Laboratory data

formula	unit cell volume (measured)
P2HNF4 (P21/c, Z = 4, diffraction)	490.3 Å³, or 15.32 Å³ per atom
CdHC2O3 (Pbca, Z = 8, 291 K, diffraction)	634.9 Å³, or 11.34 Å³ per atom
SnH10C4SO2 (Pnma, 72 atoms per cell, 293 K, diffraction)	788.8 Å³, or 10.96 Å³ per atom
SmZrF7 (P21, 18 atoms per cell, diffraction)	285.7 Å³, or 15.87 Å³ per atom
NaF (Fm-3m, Z = 4, 303 K, diffraction)	99.51 Å³, or 12.44 Å³ per atom
K12Sn4Au21 (Pmmn, 74 atoms per cell, 293 K, diffraction)	1901 Å³, or 25.69 Å³ per atom
C12H12CuN10O6 (P-1, 41 atoms per cell, 173 K, diffraction)	424 Å³, or 10.34 Å³ per atom
FeSi (P213, 8 atoms per cell)	90.82 Å³, or 11.35 Å³ per atom
Cs2AuAuCl6 (K7_6, I4/mmm, Z = 2)	614.2 Å³, or 30.71 Å³ per atom
CeFe4P12 (filled skutterudite, cubic, Im-3, 34 atoms per cell, single crystal, 150 K, synchrotron X-ray azimuthal scan of 002 reflection at 7161.2 eV)	472 Å³, or 13.88 Å³ per atom
Rb2TiCl6 (K2PtCl6 type, Fm-3m, 36 atoms per cell)	976.2 Å³, or 27.12 Å³ per atom
LiBC (hexagonal layered, ordered B-C layers, P63/mmc, 6 atoms per cell, 300 K, x-ray powder diffraction)	46.24 Å³, or 7.71 Å³ per atom
LiGaSe2 (Pna21, 16 atoms per cell, diffraction)	367.8 Å³, or 22.98 Å³ per atom
Fe8N (I4/mmm, 18 atoms per cell)	205.8 Å³, or 11.43 Å³ per atom
K3TmSi2O7 (P63/mcm, 78 atoms per cell, diffraction)	1189 Å³, or 15.24 Å³ per atom
VPH5NO6 (Pca21, Z = 4, diffraction)	556 Å³, or 9.93 Å³ per atom
BaCeN2 (P63/mmc, 8 atoms per cell, X-ray and neutron powder diffraction)	146.1 Å³, or 18.26 Å³ per atom
LaF3 (DO6, P-3c1, 24 atoms per cell)	326.8 Å³, or 13.62 Å³ per atom
GdH2 (fluorite, Fm-3m, Z = 4, 298 K)	149.1 Å³, or 12.43 Å³ per atom
NbC (Fm-3m, Z = 4, before irradiation)	89.37 Å³, or 11.17 Å³ per atom
YbBi2ClO4 (tetragonal P4/mmm, P4/mmm, 8 atoms per cell, 30 K, time-of-flight neutron powder diffraction)	128.6 Å³, or 16.08 Å³ per atom
Li2Ca (P63/mmc, 12 atoms per cell, powder)	351.8 Å³, or 29.32 Å³ per atom
CdGa2Te4 (I-4, Z = 2)	436 Å³, or 31.14 Å³ per atom
FeTiO3 (ilmenite, R-3, hexagonal axes, 30 atoms per cell)	313.6 Å³, or 10.45 Å³ per atom
TlPAuSe3 (C2/m, 24 atoms per cell, 175 K, diffraction)	619.5 Å³, or 25.81 Å³ per atom
H2CN (P21/c, Z = 16, 293 K, diffraction)	577.7 Å³, or 9.03 Å³ per atom
Nb5Si3 (W5Si3 type, I4/mcm, 32 atoms per cell)	509 Å³, or 15.91 Å³ per atom
YAl3B4O12 (R32, hexagonal axes, 60 atoms per cell, diffraction)	541.9 Å³, or 9.03 Å³ per atom
VZnSe2O7 (P21/c, 44 atoms per cell, 293 K, diffraction)	621.1 Å³, or 14.12 Å³ per atom
MgNd (CsCl type, Pm-3m, Z = 1)	58.46 Å³, or 29.23 Å³ per atom
Zr (β (bcc), Im-3m, 2 atoms per cell, high-temperature phase)	47.44 Å³, or 23.72 Å³ per atom
C (Fd-3m, 8 atoms per cell, 283 K, diffraction)	45.37 Å³, or 5.67 Å³ per atom